Simulation summary

At the G0W0@HSE06 level, rock-salt strontium monotelluride (space group Fm-3m) (r2SCAN+rVV10 optimized structure) shows a theoretical least direct gap of 4.19 eV. Measurements on it find a smallest direct gap of 3.6 eV (optical spectroscopy). According to r2SCAN+rVV10, CsGaPu2Cl8 (space group P2/m) has an energy of formation of -2.14 eV per atom.